Task: estimate the DFT-PBE result for Ag [Fm-3m] (+1.5% shear strain between [001] and [110]) (remark: doubtful).
Answer: D(E) averaged from about 0.2 eV below to about 0.2 eV above E_F 0.275 states/eV per atom and strain energy 0.138 meV per atom

Q: What does DFT-r2SCAN give for the (110) surface of Ta3Ti [Fm-3m] (4.7 Å film)?
A: The D(E) averaged from about 0.2 eV below to about 0.2 eV above E_F is 1.206 states/eV per atom.

Q: What does DFT-PBEsol give for AlB2-type ZrB2 (+1% (10-10) biaxial strain, out-of-plane dimension fixed)?
A: The D(E) averaged from about 0.2 eV below to about 0.2 eV above E_F is 0.104 states/eV per atom, the ħω_p (directional average) is 4.409 eV, the orientationally averaged ρλ figure of merit is 22.88 10⁻¹⁶ Ω m², the strain energy is 3.950 meV per atom and the mean in-plane normal stress in the tension-positive convention is 6.164 GPa.

Task: estimate the DFT-PBE result for the (001) surface plane of MoP4 [C2/c, monoclinic] (5.4 Å thick film).
Answer: D(E) averaged from about 0.2 eV below to about 0.2 eV above E_F 0.358 states/eV per atom

Q: What does optB88-vdW give for ordered In0.5GaAl0.5Se3 [R3, rhombohedral] (-0.8% biaxial strain parallel to (0001)) (remark: doubtful)?
A: The D(E) averaged from about 0.2 eV below to about 0.2 eV above E_F is 0.012 states/eV per atom.

Q: What does DFT-PBE give for C15 Ni2La?
A: The D(E) averaged from about 0.2 eV below to about 0.2 eV above E_F is 0.570 states/eV per atom.

Q: What does DFT-PBEsol give for gray antimony (Sb) (+1% biaxial strain parallel to (10-10)) (remark: doubtful)?
A: The D(E) averaged from about 0.2 eV below to about 0.2 eV above E_F is 0.082 states/eV per atom and the ħω_p (directional average) is 2.580 eV.

Q: What does DFT-PBEsol give for Sc2BC2 [I4/mmm, tetragonal]?
A: The D(E) averaged from about 0.2 eV below to about 0.2 eV above E_F is 0.364 states/eV per atom.

Q: What does DFT-PBEsol give for IrPt3 [P-6m2, hexagonal] (at the lattice parameters of Ru3Ir)?
A: The D(E) averaged from about 0.2 eV below to about 0.2 eV above E_F is 1.515 states/eV per atom, the mean Fermi velocity ⟨v_F⟩ is 3.377 10⁵ m/s, the ħω_p (directional average) is 7.325 eV, the ab-plane unscreened plasma frequency is 7.403 eV, the free-carrier plasma energy in the c direction is 7.166 eV and the orientationally averaged ρλ figure of merit is 4.705 10⁻¹⁶ Ω m².

In experiments on unstrained MgCNi3 (Pm-3m), the plasma energy is 2.11 eV (polycrystal, 300 K, Drude-Lorentz fit to infrared conductivity).
Task: estimate the r2SCAN+rVV10 result for MgCNi3 [Pm-3m] (+2% biaxial strain in the (001) plane).
Answer: D(E) averaged from about 0.2 eV below to about 0.2 eV above E_F 0.843 states/eV per atom, ħω_p (directional average) 3.351 eV, ab-plane unscreened plasma frequency 3.372 eV, free-carrier plasma energy in the c direction 3.310 eV, orientationally averaged ρλ figure of merit 11.39 10⁻¹⁶ Ω m² and product of resistivity and electron mean free path in the ab plane 11.20 10⁻¹⁶ Ω m²

Task: estimate the DFT-PBE result for CuAl2-type In2Ag.
Answer: D(E) averaged from about 0.2 eV below to about 0.2 eV above E_F 0.416 states/eV per atom

Task: estimate the DFT-PBEsol result for Al4Co3 [Cm, monoclinic].
Answer: D(E) averaged from about 0.2 eV below to about 0.2 eV above E_F 0.632 states/eV per atom

Task: estimate the revPBE result for the (11-20) surface plane of CoLuTeSe [P3m1, trigonal] (7.5 Å thick film).
Answer: D(E) averaged from about 0.2 eV below to about 0.2 eV above E_F 1.002 states/eV per atom

Q: What does DFT (LDA) give for AlAg2Mg [Fm-3m, cubic]?
A: The D(E) averaged from about 0.2 eV below to about 0.2 eV above E_F is 0.205 states/eV per atom and the mean Fermi velocity ⟨v_F⟩ is 13.03 10⁵ m/s.

Q: What does DFT-r2SCAN give for CuPt [P-6m2] (remark: doubtful)?
A: The D(E) averaged from about 0.2 eV below to about 0.2 eV above E_F is 0.396 states/eV per atom.

Task: estimate the WC result for SrCd2Si2 [I4/mmm].
Answer: D(E) averaged from about 0.2 eV below to about 0.2 eV above E_F 0.303 states/eV per atom

Q: What does DFT-r2SCAN give for Sn2Ag2Sr [I4/mmm, tetragonal]?
A: The D(E) averaged from about 0.2 eV below to about 0.2 eV above E_F is 0.317 states/eV per atom.

Task: estimate the DFT-PBE result for Mo2NbW [Fm-3m, cubic] (remark: doubtful).
Answer: D(E) averaged from about 0.2 eV below to about 0.2 eV above E_F 0.458 states/eV per atom and mean Fermi velocity ⟨v_F⟩ 7.192 10⁵ m/s

Q: What does PW91 give for RuO2 [P42/mnm, tetragonal]?
A: The D(E) averaged from about 0.2 eV below to about 0.2 eV above E_F is 0.553 states/eV per atom.

Experiment gives CuAl (C2/m) a Young's modulus of 155 GPa.
Q: What does DFT-PBEsol give for CuAl [P63/mmc, hexagonal]?
A: The D(E) averaged from about 0.2 eV below to about 0.2 eV above E_F is 0.260 states/eV per atom, the mean Fermi velocity ⟨v_F⟩ is 7.648 10⁵ m/s, the G_H is 54.16 GPa, the Young's modulus E in the Hill approximation is 141.7 GPa, the elastic stiffness c11 is 183.3 GPa and the elastic stiffness c12 is 88.08 GPa.

Task: estimate the DFT-PBEsol result for LaZn [Pm-3m] (on the lattice of LaCd).
Answer: D(E) averaged from about 0.2 eV below to about 0.2 eV above E_F 1.170 states/eV per atom and mean Fermi velocity ⟨v_F⟩ 3.546 10⁵ m/s

Q: What does DFT-PBE give for β-LiAl [Fd-3m]?
A: The D(E) averaged from about 0.2 eV below to about 0.2 eV above E_F is 0.178 states/eV per atom, the mean Fermi velocity ⟨v_F⟩ is 5.529 10⁵ m/s, the ħω_p (directional average) is 3.005 eV and the orientationally averaged ρλ figure of merit is 32.27 10⁻¹⁶ Ω m².

Task: estimate the r2SCAN+D3(BJ)-ATM result for NbZr3N4 [P4/mmm, tetragonal].
Answer: D(E) averaged from about 0.2 eV below to about 0.2 eV above E_F 0.348 states/eV per atom

Task: estimate the revPBE result for Rh3Nb [Pm-3m, cubic].
Answer: D(E) averaged from about 0.2 eV below to about 0.2 eV above E_F 0.618 states/eV per atom, mean Fermi velocity ⟨v_F⟩ 4.955 10⁵ m/s, G_H 142.6 GPa, Young's modulus E in the Hill approximation 359.0 GPa, elastic stiffness c11 387.1 GPa and elastic stiffness c12 177.8 GPa

Q: What does DFT-r2SCAN give for TiB2 [P6/mmm, hexagonal] (at the lattice parameters of ZrB2)?
A: The D(E) averaged from about 0.2 eV below to about 0.2 eV above E_F is 0.153 states/eV per atom, the mean Fermi velocity ⟨v_F⟩ is 4.422 10⁵ m/s, the ħω_p (directional average) is 3.396 eV, the ab-plane unscreened plasma frequency is 3.416 eV, the orientationally averaged ρλ figure of merit is 24.66 10⁻¹⁶ Ω m² and the product of resistivity and electron mean free path in the ab plane is 23.96 10⁻¹⁶ Ω m².

Task: estimate the DFT-PBE result for Al3CuCo [P3m1, trigonal].
Answer: D(E) averaged from about 0.2 eV below to about 0.2 eV above E_F 0.284 states/eV per atom

When Ti (P63/mmc) is measured, the plasma energy is 2.52 eV (Drude fit by eye to infrared optical constants).
Q: What does optB88-vdW give for α-Ti [P63/mmc]?
A: The D(E) averaged from about 0.2 eV below to about 0.2 eV above E_F is 1.093 states/eV per atom, the mean Fermi velocity ⟨v_F⟩ is 2.548 10⁵ m/s, the ħω_p (directional average) is 3.889 eV, the ab-plane unscreened plasma frequency is 3.858 eV, the free-carrier plasma energy in the c direction is 3.951 eV and the orientationally averaged ρλ figure of merit is 11.55 10⁻¹⁶ Ω m².

Task: estimate the DFT-PBEsol result for Sn2PbSi [Pmm2] (remark: doubtful).
Answer: D(E) averaged from about 0.2 eV below to about 0.2 eV above E_F 0.109 states/eV per atom

Task: estimate the WC result for W2BSi [P-6m2].
Answer: D(E) averaged from about 0.2 eV below to about 0.2 eV above E_F 0.586 states/eV per atom and mean Fermi velocity ⟨v_F⟩ 3.847 10⁵ m/s

Task: estimate the DFT-PBE result for the (001) surface of Fe4B3 [C2/c] (3.7 Å film).
Answer: D(E) averaged from about 0.2 eV below to about 0.2 eV above E_F 0.817 states/eV per atom, degree of spin polarisation around E_F -34.08 % and maximum atom-resolved spin moment 2.310 μ_B

Q: What does PW91 give for NiAs-type ScTe [P63/mmc, hexagonal]?
A: The D(E) averaged from about 0.2 eV below to about 0.2 eV above E_F is 0.780 states/eV per atom and the mean Fermi velocity ⟨v_F⟩ is 3.188 10⁵ m/s.

Q: What does DFT-r2SCAN give for B2 CuPd [Pm-3m, cubic] (+1.5% biaxial strain parallel to (110)) (remark: doubtful)?
A: The D(E) averaged from about 0.2 eV below to about 0.2 eV above E_F is 0.568 states/eV per atom.